First-principles data

1. P8PdW [P-31c]: PBEsol, quasi-harmonic to first order, at constant pressure, with the electrons' part, if any heat capacity at constant pressure at 300 K by PBEsol 214 J/(mol K)
2. cubic AsB: PET-OMAD-S (machine-learned potential) mean linear thermal expansion coefficient at 300 K 3.842 10⁻⁶/K, mean Grüneisen parameter at 300 K 0.730, heat capacity at constant pressure at 300 K 34.82 J/(mol K), entropy at 298.15 K 33.16 J/(mol K) [experiment: linear thermal expansion coefficient = 3.85 10⁻⁶/K (cubic, X-ray diffraction), Grüneisen parameter = 0.84 (300 K, from measured expansion), heat capacity = 31.4 J/(mol K) (zincblende, 300 K), standard entropy = 31.5 J/(mol K) (298 K)]
3. Au4BaMg2 [I4/mmm]: PBEsol, quasi-harmonic to first order, at constant pressure, with the electrons' part, if any heat capacity at constant pressure at 300 K by PBEsol 178.5 J/(mol K)
4. AuBaLiSr [Pmmn]: PET-OMAD, harmonic, at constant volume, on a structure that the potential relaxed and DFT didn't harmonic heat capacity at 298 K by a learned potential 96.0 J/(mol K)
5. Bi5Ce3Ti [P6_3/mcm]: a learned potential, quasi-harmonic to first order, at constant pressure, on a structure that the potential relaxed and DFT didn't heat capacity at constant pressure at 300 K by a learned potential 225.0 J/(mol K)
6. Ag2BaS2 [P-3m1], element: Ag: PBEsol, harmonic, at constant volume harmonic heat capacity at 298 K by PBEsol 119.5 J/(mol K)
7. Cd2Pb3 [I4/mmm]: a learned potential, harmonic, on a structure that the potential relaxed and DFT didn't ratio of the lowest phonon gap's upper edge to its lower (1 if there is no gap) by a learned potential 1, zero-point energy by a learned potential 10.3 meV per atom, vibrational entropy at 298 K by a learned potential 306.5 J/(mol K)
8. AsB2N [P-4m2]: GGA-PBEsol mean linear thermal expansion coefficient at 300 K 5.075 10⁻⁶/K, mean Grüneisen parameter at 300 K 1.198, heat capacity at constant pressure at 300 K 60.04 J/(mol K), entropy at 298.15 K 43.72 J/(mol K)
9. NdAu2Si2 [I4/mmm]: PBEsol, harmonic, at constant volume harmonic heat capacity at 298 K by PBEsol 116.0 J/(mol K)
10. YRuB2 [Pnma]: PBEsol, quasi-harmonic to first order, at constant pressure, with the electrons' part, if any heat capacity at constant pressure at 300 K by PBEsol 79.2 J/(mol K)
11. cubic F2Sr [Fm-3m], pressurized to 3 GPa: GGA-PBEsol lowest optical phonon at the zone centre (negative if imaginary) 234.6 cm⁻¹, mean linear thermal expansion coefficient at 300 K 14.65 10⁻⁶/K, mean Grüneisen parameter at 300 K 1.573, heat capacity at constant pressure at 300 K 68.58 J/(mol K), entropy at 298.15 K 78.42 J/(mol K) [experiment: F2Sr (Fm-3m) at ambient pressure: linear thermal expansion coefficient = 18.4 10⁻⁶/K (293 K), heat capacity = 69.9 J/(mol K) (polycrystal, cast), standard entropy = 82.1 J/(mol K) (298 K); F2Sr (fluorite, Fm-3m) at ambient pressure: Grüneisen parameter = 1.62 (thermal expansion data)]
12. rocksalt CTi [Fm-3m]: GGA-PBEsol mean linear thermal expansion coefficient at 300 K 5.492 10⁻⁶/K, mean Grüneisen parameter at 300 K 1.542, heat capacity at constant pressure at 300 K 34.24 J/(mol K), entropy at 298.15 K 24.18 J/(mol K) [experiment: linear thermal expansion coefficient = 7.74 10⁻⁶/K (285 to 543 K), heat capacity = 8.08 cal/(mol K) (298.15 K, low-temperature calorimetry), standard entropy = 24.23 J/(mol K) (298 K)]